Computed values

| crystal | symmetry | functional | remark | result | experiment |
|---|---|---|---|---|---|
| Ag₂VO(P₂O₇) | No. 14 | r2SCAN+U shifted to the HSE06 gap | - | RI (long-wavelength limit) 1.85; electronic dielectric constant 3.43; n at 589 nm 1.89; long-wavelength Δn 0.104; Δn(589 nm) 0.122; Abbe number 28 | - |
| RaPa₂S₆ | No. 162 | r2SCAN+rVV10 shifted to the HSE06 gap | - | RI (long-wavelength limit) 2.36; electronic dielectric constant 5.56; n at 589 nm 2.55; long-wavelength Δn 0.189; Δn(589 nm) 0.262; Abbe number 8.0 | - |
| Cs₂KTbCl₆ | No. 225 | r2SCAN+rVV10 shifted to the HSE06 gap | 4f levels left out | RI (long-wavelength limit) 1.63; electronic dielectric constant 2.66; n at 589 nm 1.65; Abbe number 45; direct absorption edge (α = 1 μm⁻¹) 6.78 eV; computed absorption threshold measured from the band-gap energy 0.17 eV | - |
| RbSbOSe | Cc | r2SCAN+rVV10 shifted to the HSE06 gap | - | RI (long-wavelength limit) 2.19; electronic dielectric constant 4.77; n at 589 nm 2.34; long-wavelength Δn 0.230; Δn(589 nm) 0.326; Abbe number 8.7 | - |
| KCaI₃ | No. 63 | r2SCAN+rVV10 shifted to the HSE06 gap | - | RI (long-wavelength limit) 1.88; electronic dielectric constant 3.54; n at 589 nm 1.93; long-wavelength Δn 0.008; Δn(589 nm) 0.010; Abbe number 26 | - |
| Na₃Cr₂TiS₆ | No. 12 | r2SCAN shifted to the HSE06 gap | - | RI (long-wavelength limit) 2.45; electronic dielectric constant 6.01; n at 589 nm 2.73; long-wavelength Δn 0.281; Δn(589 nm) 0.530; direct absorption edge (α = 1 μm⁻¹) 2.07 eV | - |
| KTl2TbBr6 | R3 | r2SCAN+rVV10 shifted to the HSE06 gap | - | RI (long-wavelength limit) 1.89; electronic dielectric constant 3.58; n at 589 nm 1.95; long-wavelength Δn 0.039; Δn(589 nm) 0.045; Abbe number 22 | - |
| C₁₅H₁₅NO | No. 4 | r2SCAN+rVV10 shifted to the HSE06 gap | - | RI (long-wavelength limit) 1.74; electronic dielectric constant 3.02; n at 589 nm 1.77; long-wavelength Δn 0.057; Δn(589 nm) 0.065; Abbe number 27 | - |
| Rb3SbH2 | P-1 | r2SCAN+rVV10 shifted to the HSE06 gap | - | RI (long-wavelength limit) 2.05; electronic dielectric constant 4.19; n at 589 nm 2.33; long-wavelength Δn 0.055; Δn(589 nm) 0.241; direct absorption edge (α = 1 μm⁻¹) 2.25 eV | - |
| Li₂CuBr₂Cl | No. 36 | r2SCAN shifted to the HSE06 gap | - | RI (long-wavelength limit) 1.74; electronic dielectric constant 3.01; n at 589 nm 1.76; long-wavelength Δn 0.010; Δn(589 nm) 0.011; Abbe number 37 | - |
| LiNiPO4 | Cmcm | r2SCAN+U shifted to the HSE06 gap | - | RI (long-wavelength limit) 1.73; electronic dielectric constant 2.98; n at 589 nm 1.74; long-wavelength Δn 0.014; Δn(589 nm) 0.013; Abbe number 61 | LiNiPO4 (Pnma): refractive index = 1.713 (single crystal, at 632.8 nm, greatest principal value, Brewster angle) |
| Ba₃Ca₃Cr₂N₈ | No. 19 | r2SCAN shifted to the HSE06 gap | - | RI (long-wavelength limit) 2.46; electronic dielectric constant 6.07; n at 589 nm 2.69; long-wavelength Δn 0.016; Δn(589 nm) 0.023; direct absorption edge (α = 1 μm⁻¹) 2.69 eV | - |
| Zr₂Ir₂SbAs | No. 6 | r2SCAN shifted to the HSE06 gap | - | RI (long-wavelength limit) 3.81; electronic dielectric constant 14.5; n at 589 nm 4.47; long-wavelength Δn 0.007; Δn(589 nm) 0.028; direct absorption edge (α = 1 μm⁻¹) 1.51 eV | - |
| Na2PbPuF8 | Pmmm | r2SCAN shifted to the HSE06 gap | - | RI (long-wavelength limit) 1.62; electronic dielectric constant 2.64; n at 589 nm 1.67; long-wavelength Δn 0.047; Δn(589 nm) 0.091; direct absorption edge (α = 1 μm⁻¹) 2.52 eV | - |
| C₆H₂₀CuNiO₁₆ | No. 2 | r2SCAN+U+rVV10 shifted to the HSE06 gap | - | RI (long-wavelength limit) 1.55; electronic dielectric constant 2.39; n at 589 nm 1.56; long-wavelength Δn 0.155; Δn(589 nm) 0.163; Abbe number 71 | - |
| Bi₂Se₂IBr | No. 156 | r2SCAN shifted to the HSE06 gap+SOC | - | RI (long-wavelength limit) 3.29; electronic dielectric constant 10.8; n at 589 nm 3.67; long-wavelength Δn 0.388; Δn(589 nm) 0.226; direct absorption edge (α = 1 μm⁻¹) 0.94 eV | - |